Computed values

Crystal  Symmetry  experimental value  Method  Result
NaCl-type ytterbium monoselenide  -  band gap 1.35 eV (lower end of a quoted experimental range)  r2SCAN0  calculated Eg 2.03 eV
V2CrNi  P4/mmm, #123  -  DFT-r2SCAN  interband ε2 at 0.5 eV 86; interband ε2 at 0.75 eV 60; interband ε2 at 1 eV 41; interband ε2 at 1.25 eV 29; interband ε2 at 1.5 eV 26; interband ε2 at 2 eV 26